La₂Rh₄BiSb₃ [#115] was studied in DFT-r2SCAN, where its Fermi-level DOS projected onto Sb 5p orbitals (per eV per Sb atom) equals 0.36.
The (401̄) surface of MnNb₂Se₄ [#12] (terminated by a half layer of Se over a half layer of Mn, a half layer of Nb, a half layer of Se, a half layer of Se, a half layer of Nb, Se, a half layer of Mn, a half layer of Se and Nb) was studied in DFT-r2SCAN, where its mean tensile surface stress (τ11 + τ22)/2 equals 0.5 N/m.
La3Si2 [Immm] was studied in DFT-r2SCAN, where its real part of the relative permittivity at 633 nm equals -0.61 and its imaginary part of the dielectric function at 633 nm equals 17.
Within DFT-HSE06, VBrCl₂ [#2] is found to have a theoretical electronic band gap of 2.82 eV.
Within DFT-PBEsol, SrMg6Al2 [P4/mmm] is found to have an average volume per atom of 24.0 Å^3/atom.
Within GW (G0W0@PBEsol), LaAl [#221] is found to have a theoretical electronic band gap of 0.00 eV. Experiment gives LaAl (Cmcm) a band gap of 0 eV (a metal, no gap).
Within DFT-r2SCAN, LaPdIn [#189] is found to have a spectral extent of optical hyperbolicity of 0.00 eV and a mean interband ε″ (800–2500 nm) of 30.
Within DFT-r2SCAN, CrFe [#129] is found to have a density of states at the Fermi level of 0.79 per eV per atom.
KNaThF₆ [#147] was studied in DFT-r2SCAN, where its average on-site harmonic force constant for potassium equals 46 N/m, its average on-site harmonic force constant for sodium equals 50 N/m, its average on-site harmonic force constant for thorium equals 370 N/m and its average on-site harmonic force constant for fluorine equals 86 N/m.
Within DFT-r2SCAN, TaNi₂Cu [#59] is found to have a ρλ along the worst axis of 17.4 ×10⁻¹⁶ Ω m².
Fe2Ge3O8 [C2/m] was studied in r2SCAN+U, where its average Fe vibrational frequency ωav equals 203 cm-1, its average Ge vibrational frequency ωav equals 284 cm-1 and its average O vibrational frequency ωav equals 495 cm-1.
KBaBi [P63/mmc] was studied in DFT-r2SCAN, where its average volume per atom equals 41.0 Å^3/atom.
Ag₃Sn₂Si₃P₆ [#217] was studied in HSE06 with spin–orbit coupling, where its relaxation-time-normalized electrical conductivity of the undoped crystal at 300 K equals 0.00080 ×10¹⁸ per Ω m s, its relaxation-time-normalized electrical conductivity of the undoped crystal at 600 K equals 0.19 ×10¹⁸ per Ω m s and its relaxation-time-normalized electrical conductivity of the undoped crystal at 900 K equals 1.3 ×10¹⁸ per Ω m s.
Within DFT-r2SCAN, MgBeS₂ [#122] is found to have a vibrational free energy F_vib at T = 50 K of 59 meV per atom, a vibrational free energy F_vib at T = 100 K of 57 meV per atom, a vibrational free energy F_vib at T = 200 K of 48 meV per atom, a vibrational free energy F_vib at T = 298 K of 31 meV per atom, a vibrational free energy F_vib at T = 600 K of -58 meV per atom and a vibrational free energy F_vib at T = 1000 K of -234 meV per atom.
(N₂H₅)₄(P₄O₁₂) [#2] was studied in r2SCAN+rVV10, where its average electron effective mass equals 0.85 mₑ.
Within r2SCAN+rVV10, RbTl₂TaTe₄ [#23] is found to have an electronic density of states N(EF) with SO coupling of 0.05 per eV per atom.
Within DFT-r2SCAN, CaPd₄Bi₂ [#136] is found to have a Pd–Bi nearest-neighbor distance of 2.74 Å and a Ca–Bi nearest-neighbor distance of 3.30 Å.
Within DFT-r2SCAN, Ba₂AgIrO₆ [#225] is found to have a Fermi-level DOS projected onto Ag 4d orbitals (per eV per Ag atom) of 0.67, a Fermi-level DOS projected onto Ba 5d orbitals (per eV per Ba atom) of 0.062, a Fermi-level DOS projected onto Ir 5d orbitals (per eV per Ir atom) of 1.48 and a Fermi-level DOS projected onto O 2p orbitals (per eV per O atom) of 0.52.
Within DFT-r2SCAN, ScFe₂B₂ [#139] is found to have a density of states at the Fermi level of 0.36 per eV per atom.
Sc₃Pd₂AuIn₃ [#189] was studied in DFT-r2SCAN, where its Drude plasma frequency equals 3.13 eV, its rms Fermi velocity ⟨v_F²⟩^(1/2) equals 4.03 ×10⁵ m/s, its ρλ equals 23.8 ×10⁻¹⁶ Ω m², its smallest intraband plasma frequency equals 1.95 eV, its highest plasma frequency ωp in any direction equals 4.67 eV and its best-axis ρλ equals 11.9 ×10⁻¹⁶ Ω m².
Within r2SCAN+rVV10 and r2SCAN, InGaAsP [R3m] is found to have a frequency of the strongest IR mode of 302 cm-1, a band strength A of the most intense IR absorption of 600 km/mol, a total infrared intensity of 1183 km/mol and a highest LO frequency of the IR-active modes of 342 cm-1.
Within Boltzmann equation in PET-MAD, on a structure that the potential relaxed and DFT didn't, YRu2Sb [Fm-3m] (temperature: 300) is found to have an average phonon linewidth-to-frequency ratio at 300 K from the Boltzmann transport equation with a machine-learned interatomic potential of 0.49 %, a relative coherence contribution to the lattice thermal conductivity at 300 K (BTE, machine-learned potential) of 0.94 %, a relative contribution of four-phonon processes to the scattering of heat-carrying modes at 300 K, from the Boltzmann transport equation with a machine-learned potential of 12.9 % and a MLIP-BTE mean free path Λ50 at 50% thermal conductivity accumulation at 300 K of 21.9 nm.
Sr₃Pd₄Ge₂ [#12] was studied in DFT-r2SCAN, where its Drude plasma frequency equals 3.17 eV, its rms Fermi velocity ⟨v_F²⟩^(1/2) equals 4.31 ×10⁵ m/s, its ρλ equals 22.7 ×10⁻¹⁶ Ω m², its smallest intraband plasma frequency equals 1.73 eV, its highest plasma frequency ωp in any direction equals 4.01 eV and its best-axis ρλ equals 14.6 ×10⁻¹⁶ Ω m².
Nb at the Hf position in HfSnSi₂O₇ [#5] was studied in DFT-HSE06 (remark: further charges may be stable), where its (+/0) CTL above the VBM equals 1.86 eV, its donor ionization energy (+/0) equals 2.30 eV, its acceptor ionization energy (0/-) equals 2.71 eV, its (0/-) CTL below the CBM equals 1.46 eV, its (-/3-) CTL above the VBM equals 3.45 eV and its (-/3-) CTL below the CBM equals 0.71 eV.